{"formula": "HgZn₃SeTe₃", "sg": "R3m", "xc": "PBEsol+D3(BJ)", "volume [Å³/atom]": 28}
{"formula": "TlCoVCl₆", "sg": "C2", "xc": "r²SCAN+U+rVV10", "volume [Å³/atom]": 26}
{"formula": "eulytite-type Bi₄Ge₃O₁₂", "xc": "vdW-DF3-opt2", "volume [Å³/atom]": 15, "lab value": "volume = 15.34 Å³/atom (diffraction)"}
{"formula": "Ho₂Co₇B₃", "sg": "P6/mmm", "xc": "r2SCAN meta-GGA", "volume [Å³/atom]": 11}
{"formula": "SrCuGa", "sg": "P6₃/mmc", "xc": "DFT-LDA", "volume [Å³/atom]": 22}
{"formula": "TlZnInSe₃", "sg": "P2₁/m", "xc": "r²SCAN+rVV10", "volume [Å³/atom]": 26}
{"formula": "LuZnGa3", "sg": "I4mm", "xc": "PET-OMAD-S (machine-learned potential)", "volume [Å³/atom]": 18}
{"formula": "Al₄PAs₂Sb", "sg": "P4̄2m", "xc": "vdW-DF3-opt2", "volume [Å³/atom]": 24}
{"formula": "Ga₄AlAs₃N₂", "sg": "C2", "case": "under 4 GPa", "xc": "DFT (PBEsol)", "volume [Å³/atom]": 16}
{"formula": "Sc₂Pt₈P", "sg": "P4/mmm", "case": "under 1.5 GPa", "xc": "r2SCAN meta-GGA", "volume [Å³/atom]": 16}
{"formula": "Nb₄Si", "sg": "P4/nbm", "xc": "r2SCAN meta-GGA", "volume [Å³/atom]": 17}
{"formula": "PuAgCd", "sg": "P-6m2", "xc": "r2SCAN meta-GGA", "volume [Å³/atom]": 22}
{"formula": "B8 BeTe", "xc": "r2SCAN meta-GGA", "volume [Å³/atom]": 19}
{"formula": "Hf₂Pd₃CuAl₂", "sg": "P3m1", "xc": "r2SCAN meta-GGA", "volume [Å³/atom]": 16}
{"formula": "MgScPtAu", "sg": "F4̄3m", "xc": "DFT (PBEsol)", "volume [Å³/atom]": 17}
{"formula": "GaAlNP", "sg": "P3m1", "case": "-1.5% strain applied along the [112̄0] axis", "xc": "DFT (PBEsol)", "volume [Å³/atom]": 15}
{"formula": "SrPbCdO2Cl2", "sg": "Cm", "xc": "r2SCAN meta-GGA", "volume [Å³/atom]": 22}
{"formula": "NaBO₂", "sg": "R3̄c", "xc": "r2SCAN meta-GGA", "volume [Å³/atom]": 11, "lab value": "volume = 11.08 Å³/atom (diffraction)"}
{"formula": "C13H7F4N", "sg": "Pc", "xc": "r²SCAN+rVV10", "volume [Å³/atom]": 10}
{"formula": "YIrIn", "sg": "C2/m", "xc": "DFT (PBEsol)", "volume [Å³/atom]": 22}
{"formula": "Sr₂Cu₅Zn₅", "sg": "Pmmm", "xc": "r2SCAN meta-GGA", "volume [Å³/atom]": 17}
{"formula": "Li₃Zn", "sg": "P6̄m2", "xc": "MACE-MPA-0 (machine-learned potential)", "volume [Å³/atom]": 17}
{"formula": "Ra₂La₂Cu₂Ti₂O₁₁", "sg": "P4/mmm", "xc": "r2SCAN meta-GGA", "volume [Å³/atom]": 13}
{"formula": "FeSi", "sg": "Pm-3m", "case": "-1% uniaxial strain along [001]", "xc": "N12", "volume [Å³/atom]": 10}